First-principles data

At the HSE06 + SOC level, n-type carriers in Pd2Sb (Cmc2_1) shows a Seebeck coefficient at 900 K (doping 1e+18 per cm³) of 4 μV/K, a Seebeck coefficient at 900 K (doping 1e+19 per cm³) of 4 μV/K, a Seebeck coefficient at 900 K (doping 1e+20 per cm³) of 4 μV/K and a Seebeck coefficient at 900 K (doping 1e+21 per cm³) of 2 μV/K.
According to r2SCAN+U, SrCuZnF6 (C2) has a magnetic moment of 0.11 μB per atom.
According to r2SCAN, RbK2Mg2F7 (I4/mmm) has an energy above hull of 8 meV/atom, a cohesive energy of 4.46 eV/atom and a density of 3.36 g/cm³.
At the r2SCAN+U level, TlAg2CeBr6 (R3) shows a mean Bader basin volume (Tl) of 33.0 Å³, a mean Bader basin volume (Ag) of 20.8 Å³, a mean Bader basin volume (Ce) of 21.6 Å³ and a mean Bader basin volume (Br) of 37.7 Å³.
At the r2SCAN+rVV10 level, a cubic HfC(100)/PbFCl-type CaHBr(001) stack (remark: this method failed a lab check: work of separation) shows a work of separation of 0.31 J/m².
At the r2SCAN level, Ca2CuZn (P4/mmm) shows a plasma frequency of 6.04 eV, a rms Fermi velocity of 6.72 ×10⁵ m/s, a resistivity times mean free path of 9.94 ×10⁻¹⁶ Ω m², a lowest plasma frequency of 5.82 eV, a highest plasma frequency of 6.15 eV and a resistivity times mean free path along best axis of 9.87 ×10⁻¹⁶ Ω m².
At the r2SCAN + SOC level, p-type conduction in HgGa4As4Se (R3m) (remark: The undoped crystal's own electrons and holes change the coefficient by 10 μV/K or more up to 10¹⁸ per cm³ at 600 K and up to 10¹⁹ at 900 K, and the second set's often at heavier doping and lower temperature too. Those values, of which some even have their sign reversed, hang on the gap, and on giving electrons and holes the same relaxation time. r2SCAN usually makes a gap too narrow. HSE06 gives these bands a gap of 0.90 eV) shows a Seebeck coefficient at 900 K (doping 1e+19 per cm³) of 370 μV/K, a Seebeck coefficient at 900 K (doping 1e+20 per cm³) of 220 μV/K and a Seebeck coefficient at 900 K (doping 1e+21 per cm³) of 97 μV/K.
At the r2SCAN+rVV10 level, the ZrC(100)–1L SnO interface shows a unrelaxed work of separation of 0.543 J/m², a spacing of 3.01 Å, a work function of the contact of 4.09 eV and a change of vacuum level on adding the sheet of -0.00816 eV.
At the r2SCAN+rVV10 level, P21/m Ir4Si5(001) on P6/mmm HfB2(10-11) shows a work of separation of 3.46 J/m², a shortest distance across of 1.97 Å and a contact potential of 0.69 eV.
According to HSE06, AgCdAlTe3 (C222) has a formation energy of -0.52 eV per atom.
At the mBEEF level, Hf2BN(100) (Cmcm) (film 8.3 angstroms in thickness) (remark: doubtful: it includes the strain energy of another functional's geometry) shows a surface energy of 2.64 J/m².
At the r2SCAN level, La3Lu3MoSn2 (P-62m) shows a volume of 29.6 Å³ per atom.
At the r2SCAN+rVV10 level, OsAs2P2 (P2_1/c) shows a formation energy of -0.27 eV per atom.
At the r2SCAN level, Mn3FeRh2As3 (Amm2) shows a states at the Fermi level of 0.45 per eV per atom.
At the r2SCAN level, RhZr3S6 (R-3) shows a mean Bader basin volume (Rh) of 15.2 Å³, a mean Bader basin volume (Zr) of 12.7 Å³ and a mean Bader basin volume (S) of 24.2 Å³.
According to LDA, the (001) surface of Y2ZrAs3 (I4/mmm) (16.8 Å film) (remark: doubtful: it includes the strain energy of another functional's geometry) has a surface energy of 0.92 J/m².
At the HSE06 level, N on S's site in Zn2TeS (Cm) (site 2a at 0.18 0 0.05) shows a transition level above valence band (0/-1) of 0.05 eV and a transition level below conduction band (0/-1) of 2.06 eV.
At the r2SCAN level, TiV4Mn5 (P4/mmm) shows a magnetic moment of 0.15 μB per atom.
According to HSE06, quadruple perovskite PrCu3Ru4O12 (remark: 4f levels left out) has a calculated gap of one spin of 2.71 eV.
According to HSE06, potassium triselenide (K2Se3) (Cmc2_1) has a calculated least direct gap of 1.62 eV and a calculated band gap with spin-orbit coupling of 1.49 eV.
According to HSE06, La2AuZnAg2 (Cm) has a volume of 24.4 Å³ per atom.
According to r2SCAN, BaCaAl4O8 (Imm2) has a largest longitudinal e of 1.25 C/m², a largest longitudinal d of 9.5 pC/N, a largest shear d of 10.0 pC/N, a size of hydrostatic d of 4.5 pC/N, a largest longitudinal g of 95.0 mV m/N and a largest thickness coupling k2 of 9.9 %.
According to r2SCAN, Sc6MgSb2 (P-62m) has a unscreened plasma energy of free electrons of 1.99 eV, a least unscreened plasma energy over polarisations of 1.48 eV, a lowest plasmon of 14.25 eV, a sunlight absorbed by an opaque piece of 52 %, a daylight through a 10 nm film of 38 % and a width of hyperbolic range of 0.00 eV.
At the r2SCAN+rVV10 level, Bi3SCl7 (P3m1) shows an exfoliation energy of 10.6 meV/Å², an exfoliation energy of 53 meV/atom and an exfoliation energy from a better stacking of 11.0 meV/Å².
According to r2SCAN, Ni9Cu2Zn (P4/mmm) has a field gradient Vzz (Cu) of -0.10 ×10²¹ V/m², a field gradient's asymmetry (Cu) of 0.00, a quadrupole coupling size (Cu) of 0.532 MHz, a highest NQR line (Cu) of 0.266 MHz, a field gradient Vzz (Zn) of -0.12 ×10²¹ V/m² and a field gradient's asymmetry (Zn) of 0.00.
According to r2SCAN, Ca2Pt3Ge2 (C2/m) has a width of hyperbolic range of 0.00 eV and a mean interband ε2 from 800 to 2500 nm of 37.
According to r2SCAN, Ni3AlH (Pm-3m) has a formation energy of -0.40 eV per atom.
According to r2SCAN, a random alloy of MgTi0.625Ge0.375O3 (R-3) has a volume of 10.0 Å³ per atom.
At the sX-LDA level, aluminum arsenide (AlAs) (P4_2/mnm) shows a calculated smallest direct gap of 1.933 eV. Experiment gives AlAs (zincblende, F-43m) a smallest direct gap of 3.14 eV (300 K, transmission).
According to r2SCAN, wurtzite beryllium oxide (external pressure of 6 GPa) has a calculated band gap of 8.81 eV. When BeO (wurtzite, P63mc) at ambient pressure is measured, the band gap is 10.6 eV.
At the r2SCAN level, Cs3KPb4O6 (R3) shows a volume of 26.0 Å³ per atom.
According to r2SCAN, Nb7C2N5 (Immm) (+2% (010) biaxial strain) has a density of states within about 0.4 eV of the Fermi level of 0.412 states/eV per atom, an energy relative to the unstrained cell of 15.62 meV/atom and a mean in-plane stress, positive in tension of 11.22 GPa.